Simulation summary

LaRh2Ge7 in Cmmm was studied in r2SCAN, harmonic, at constant volume, where its isochoric heat capacity at 298 K from r2SCAN harmonic lattice dynamics equals 237 J/(mol K). Within r2SCAN+rVV10, harmonic, YPdSb in No. 216 is found to have a lattice vibrational entropy (r2SCAN, T = 298 K) of 112.8 J/(mol K), a lowest r2SCAN phonon frequency at zone-boundary points q = G/2 (negative if imaginary) of 78 cm^-1, a r2SCAN frequency of the highest-lying Γ phonon before the LO-TO correction of 178 cm^-1, a r²SCAN mean phonon frequency of 135 cm^-1, a zero-point energy (r2SCAN) of 25.0 meV atom⁻¹ and an upper edge divided by lower edge of the lowest-frequency gap in the r2SCAN phonon spectrum (set to 1 without a gap) of 1.11. Within PBEsol, B2NP in No. 115 is found to have a lowest zone-center optical phonon frequency (negative if imaginary) of 400.9 cm^-1, an orientation-averaged linear thermal expansion coefficient αL(300 K) of 3.447 ppm/K, an in-plane (⊥ c) coefficient of linear thermal expansion at 300 K of 4.104 ppm/K, an αc at 300 K of 2.133 ppm/K, an overall Grueneisen parameter (T = 300 K) of 0.952 and a heat capacity at constant pressure (300 K) of 52.16 J/(mol K). RbNaZrF6 in No. 129 was studied in PET-MAD, harmonic (on a structure that the potential relaxed and DFT didn't), where its ω_upper/ω_lower of the lowest phonon gap (MLIP, 1 if none) equals 1.05, its EZP (ML potential) equals 42.4 meV atom⁻¹, its MLIP vibrational entropy S_vib at 298 K equals 276.3 J/(mol K) and its lattice specific heat Cv at 298 K (harmonic phonons, ML potential) equals 197.1 J/(mol K). SrAc2HfO6 in P21/c was studied in PET-MAD corrected by r2SCAN, by thermodynamic integration, where its melting temperature Tm equals 1844 K, its heat of fusion by a potential corrected by DFT equals 148 kJ/mol and its volume change on melting (DFT-corrected potential) equals 9.3 %. Within a learned potential, harmonic, on a structure that the potential relaxed and DFT didn't, Pd3Hg2 in No. 139 is found to have an ω_upper/ω_lower of the lowest phonon gap (MLIP, 1 if none) of 1, an EZP (ML potential) of 22.0 meV atom⁻¹ and a MLIP vibrational entropy S_vib at 298 K of 207.5 J/(mol K). Within r2SCAN, harmonic, at constant volume, Ag2GaTe2Br in No. 119 (element: Ag) is found to have an isochoric heat capacity at 298 K from r2SCAN harmonic lattice dynamics of 145.8 J/(mol K). Within PET-MAD, harmonic, on a structure that the potential relaxed and DFT didn't, Th2SiP6O21 in No. 4 is found to have a MLIP vibrational entropy S_vib at 298 K of 510 J/(mol K). Within PET-OMAD-S (machine-learned potential), zinc-blende AlSb is found to have an orientation-averaged linear thermal expansion coefficient αL(300 K) of 2.523 ppm/K, an overall Grueneisen parameter (T = 300 K) of 0.291, a heat capacity at constant pressure (300 K) of 45.50 J/(mol K) and an entropy S at T = 298.15 K of 65.14 J/(mol K). In the lab, it shows a linear thermal expansion coefficient of 3.7 10⁻⁶/K (zincblende, 300 K), a Grüneisen parameter of 0.6 (high-temperature value, thermal expansion), a heat capacity of 10.92 cal/(mol K) (273.15 K) and a standard entropy of 63 J/(mol K) (zincblende, 298 K). CuNiF6 in R-3 was studied in r2SCAN+U, harmonic, at constant volume, where its phonon heat capacity at 298 K in the harmonic approximation (r2SCAN+U) equals 163.2 J/(mol K). HfTi2B6 in No. 166 was studied in PBEsol, where its orientation-averaged linear thermal expansion coefficient αL(300 K) equals 4.714 ppm/K, its overall Grueneisen parameter (T = 300 K) equals 1.316, its heat capacity at constant pressure (300 K) equals 136.08 J/(mol K) and its entropy S at T = 298.15 K equals 96.75 J/(mol K). TiNb3C4 in No. 221 was studied in PBEsol, where its orientation-averaged linear thermal expansion coefficient αL(300 K) equals 5.303 ppm/K, its overall Grueneisen parameter (T = 300 K) equals 1.762, its heat capacity at constant pressure (300 K) equals 146.40 J/(mol K) and its entropy S at T = 298.15 K equals 124.72 J/(mol K). Within PBEsol, Y4Bi3As in No. 221 is found to have a heat capacity at constant pressure (300 K) of 197.44 J/(mol K) and an entropy S at T = 298.15 K of 336.40 J/(mol K). Within PET-OMAD-S (machine-learned potential), YAu2Sn in No. 225 is found to have a lowest zone-center optical phonon frequency (negative if imaginary) of 75.16 cm^-1, an orientation-averaged linear thermal expansion coefficient αL(300 K) of 18.04 ppm/K, an overall Grueneisen parameter (T = 300 K) of 2.647, a heat capacity at constant pressure (300 K) of 102.24 J/(mol K) and an entropy S at T = 298.15 K of 204.32 J/(mol K). Within PET-OMAD-S (machine-learned potential), ZnCdC2O6 in No. 148 is found to have an orientation-averaged linear thermal expansion coefficient αL(300 K) of 9.968 ppm/K, an overall Grueneisen parameter (T = 300 K) of 1.240, a heat capacity at constant pressure (300 K) of 162.8 J/(mol K) and an entropy S at T = 298.15 K of 181.6 J/(mol K). Within PBEsol, harmonic, LuOF in No. 216 is found to have a top-to-bottom frequency ratio of the lowest-lying gap in the PBEsol phonon spectrum (1 when there is no gap) of 1, a ZPE (PBEsol) of 53.7 meV atom⁻¹, a vibrational contribution to the entropy at T = 298 K from DFT-PBEsol of 69.0 J/(mol K) and an isochoric heat capacity at T = 298 K from harmonic lattice dynamics (DFT-PBEsol) of 62.4 J/(mol K). Sr2Y5As4 in No. 164 (element: Sr) was studied in a learned potential, harmonic, on a structure that the potential relaxed and DFT didn't, where its ω_upper/ω_lower of the lowest phonon gap (MLIP, 1 if none) equals 1, its EZP (ML potential) equals 25.6 meV atom⁻¹, its MLIP vibrational entropy S_vib at 298 K equals 419 J/(mol K) and its MLIP-predicted mean strontium phonon frequency equals 77 cm^-1. Within PBEsol, quasi-harmonic to first order, at constant pressure, with the electrons' part, if any, YZn4Al4P8 in P3m1 is found to have a constant-pressure heat capacity at 300 K calculated with PBEsol of 374 J/(mol K). TiTaC2 in R-3m was studied in PBEsol, where its lowest zone-center optical phonon frequency (negative if imaginary) equals 191.6 cm^-1, its orientation-averaged linear thermal expansion coefficient αL(300 K) equals 5.275 ppm/K, its in-plane (⊥ c) coefficient of linear thermal expansion at 300 K equals 5.039 ppm/K, its αc at 300 K equals 5.747 ppm/K, its overall Grueneisen parameter (T = 300 K) equals 1.683 and its heat capacity at constant pressure (300 K) equals 72.12 J/(mol K). Within PBEsol, harmonic, HfRhSn in No. 216 is found to have a top-to-bottom frequency ratio of the lowest-lying gap in the PBEsol phonon spectrum (1 when there is no gap) of 1, a ZPE (PBEsol) of 23.9 meV atom⁻¹, a vibrational contribution to the entropy at T = 298 K from DFT-PBEsol of 116.7 J/(mol K) and an isochoric heat capacity at T = 298 K from harmonic lattice dynamics (DFT-PBEsol) of 72.3 J/(mol K). NaI in No. 225 was studied in PBEsol, where its orientation-averaged linear thermal expansion coefficient αL(300 K) equals 42.58 ppm/K, its overall Grueneisen parameter (T = 300 K) equals 1.769, its heat capacity at constant pressure (300 K) equals 52.28 J/(mol K) and its entropy S at T = 298.15 K equals 97.84 J/(mol K). Experimentally, it has a linear thermal expansion coefficient of 48 10⁻⁶/K (NaCl type), a Grüneisen parameter of 1.74, a heat capacity of 52.09 J/(mol K) (298 K) and a standard entropy of 98.5 J/(mol K) (298 K). ZrPd2Zn in No. 194 was studied in a learned potential, harmonic, on a structure that the potential relaxed and DFT didn't, where its ω_upper/ω_lower of the lowest phonon gap (MLIP, 1 if none) equals 1.13, its EZP (ML potential) equals 27.4 meV atom⁻¹ and its MLIP vibrational entropy S_vib at 298 K equals 143.2 J/(mol K). Heusler MgNi2In was studied in PBEsol, where its lowest zone-center optical phonon frequency (negative if imaginary) equals 139.0 cm^-1, its orientation-averaged linear thermal expansion coefficient αL(300 K) equals 14.57 ppm/K, its overall Grueneisen parameter (T = 300 K) equals 1.919, its heat capacity at constant pressure (300 K) equals 97.32 J/(mol K) and its entropy S at T = 298.15 K equals 132.12 J/(mol K). Within PBEsol+DMFT at 600 K with a fixed double counting, paramagnetic, D019 Ni3In (double counting: fixed, kelvin: 600) is found to have a PM-state E_gap (DMFT) of 0.0 eV, a ratio of the DMFT effective mass to the band mass of 1.8, a γ_DMFT per f.u. of 26.8 mJ/(mol K²), a largest persistent on-site moment along one axis in the paramagnetic DMFT solution of 0.2 μB and a largest DMFT instantaneous local moment m_inst along the spin quantisation axis of 1.00 μB. In experiments on Ni3In (P63/mmc), the band gap is 0 eV (a metal, no gap) and the Sommerfeld coefficient is 51.6 mJ/(mol K²) (with the phonons' share taken from Ni₃Sn, at a low temperature, from the heat capacity, on a sintered polycrystal).